r2SCAN predicts that InMo2O7F (P2/c) has an n-type DOS effective mass of 0.99 m_e, an electron effective density of states (Nc) at room temperature of 2.5e+19 cm⁻³, a gap to the next-higher conduction band of 0.16 eV, an effective mass (holes) of 2.4 m_e, an effective hole mass for density of states calculations of 5.5 m_e and a valence band effective density of states N_v at room temperature of 3.2e+20 cm⁻³.
r2SCAN predicts that Zr3Ni6Zn2 (Im-3m) has a magnitude of C_Q(Ni) of 6.41 MHz, a highest zero-field quadrupole resonance frequency of the Ni nuclei of 3.41 MHz, a main component V_zz of the EFG tensor at Zn of 2.16 ×10²¹ V/m², an electric field gradient asymmetry η at the zinc nucleus of 0.00, a magnitude of C_Q(Zn) of 6.37 MHz and a highest zero-field quadrupole resonance frequency of the Zn nuclei of 1.91 MHz.
r2SCANh predicts that CdO (Fm-3m) has a low-frequency dielectric constant of 16.7. In experiments on it, the static permittivity is 21.9.
r2SCAN predicts that MgZrPt (Pnma) has a real part ε_1 of the complex permittivity for 633 nm light of 0.34 and an imaginary dielectric function ε_2(633 nm) of 14.
r2SCAN predicts that Y3MgIn2 (Cmmm) has an average QTAIM charge of Y of 1.32 e, an average QTAIM charge of Mg of 0.00 e and an average QTAIM charge of In of -1.98 e.
PBEsol predicts that Sr2NF (R-3m) has a low-frequency dielectric constant of 24.7.
r2SCAN+rVV10 with HSE06 band edges predicts that the point defect N_Te in Cd8Te7Se (F-43m) (site 4a at 0 0 0) has an ε(-1/0) − E_v of 0.08 eV and an E_c − ε(-1/0) of 1.32 eV.
HSE06 gives Ca5(BO3)3F (Cm) a calculated bandgap of 5.98 eV.